crystal & symmetry & case & theory & result & expt. \\
\hline
CsHg2AlF6 & Imma & - & DFT-r2SCAN & density ρ 6.60 g cm⁻³; crystal binding energy relative to isolated atoms 3.75 eV per atom & - \\
LiNb3In2 & P4/mmm & - & DFT-r2SCAN & theoretical bandgap 0.00 eV & - \\
AcPd$_3$ & P6$_3$/mmc, no. 194 & - & DFT-r2SCAN & density ρ 11.29 g cm⁻³; decomposition energy (negative if stable) 4 meV atom⁻¹; crystal binding energy relative to isolated atoms 4.70 eV per atom; D(E$_F$) 0.36 per eV per atom & - \\
ordered GaP$_{0.8}$As$_{0.2}$ (11$\bar{2}$0) & R3m, no. 160 & 5.8 Å thick & DFT-r2SCAN & theoretical bandgap 0.55 eV & bulk GaP0.8As0.2 (alloy, F-43m): band gap 2.2 eV (300 K) \\
α-GeSe & Pnma & - & an independent-particle absorption spectrum (r2SCAN+D4, shifted to HSE06's gap) & photon energy at which the absorption coefficient reaches 1 μm⁻¹ 1.91 eV; IPA optical dielectric constant 11.86; independent-particle birefringence Δn in the long-wavelength limit 0.088; index of refraction n(λ → ∞) at the independent-particle level 3.44; theoretical absorption onset relative to the band gap 0.53 eV & refractive index 4.25 (at 589 nm) \\
YCCl & C2/m, no. 12 & - & r2SCAN+rVV10 & lowest plasma energy E$_p$ over electric-field directions 0.19 eV; fraction of incident solar radiation absorbed by a flat surface 51 %; plasmonic figure of merit −ε′/ε″ at 633 nm 0.00; R at 633 nm 38 %; luminous transmittance in daylight (10 nm film) 93 %; variation of reflectance R with polarisation at 633 nm 83 points & - \\
ZnSiN$_2$ & R$\bar{3}$m, no. 166 & (0001) biaxial strain, ε = -0.8% & DFT-PBE & conduction-band effective mass 0.44 mₑ & - \\
KPdH2 & P4/mmm & element: H & DFT-r2SCAN & mean binding energy of hydrogen in the compound 0.78 eV per atom; ΔV/V$_0$ on H insertion (V$_0$ = volume of the H-free host) 22.7 %; decomposition energy after full hydrogen extraction (negative if stable) 273 meV atom⁻¹ & - \\
MgNiRuGe & F$\bar{4}$3m, no. 216 & - & DFT-r2SCAN & density ρ 8.11 g cm⁻³; crystal binding energy relative to isolated atoms 4.35 eV per atom; D(E$_F$) 0.45 per eV per atom & - \\
AgIn$_5$Te$_8$ & P$\bar{4}$2m, no. 111 & - & r2SCAN+rVV10 & theoretical bandgap 0.74 eV & band gap 1.11 eV (optical) \\
rutile-type WO$_2$ & - & - & DFT-PBEsol & elastic tensor component C$_{33}$ 543.6 GPa; elastic tensor component C$_{44}$ 153.5 GPa; ω$_{max}$(Γ) of the simulation cell 746.0 1/cm; Poisson's ratio ν$_H$ in the Hill approximation 0.286 & - \\
PbCdSe$_2$ & R$\bar{3}$m, no. 166 & - & DFT-PBEsol & unit-cell edge length a 4.156 Å; unit-cell parameter c 20.26 Å; density ρ 7.851 g cm⁻³; average nearest-neighbor distance ⟨d$_{NN}$⟩ 2.888 Å & - \\
LaGa2Al2 & I4/mmm & - & DFT-r2SCAN & magnetic moment 0.00 μB/atom & - \\
ordered AlP$_{0.5}$As$_{0.5}$ & Ima2, no. 46 & - & DFT-r2SCAN & static dielectric constant κ 9.9 & - \\
K$_2$CaRhSi & P4/nmm, no. 129 & compare: mixture & LDA against the same mixture & LDA decomposition energy (compound minus competing-phase mixture) 50 meV atom⁻¹ & - \\
Ga2AlAs3 & I-4m2 & - & DFT-r2SCAN & V/N 22.8 A^3/atom & - \\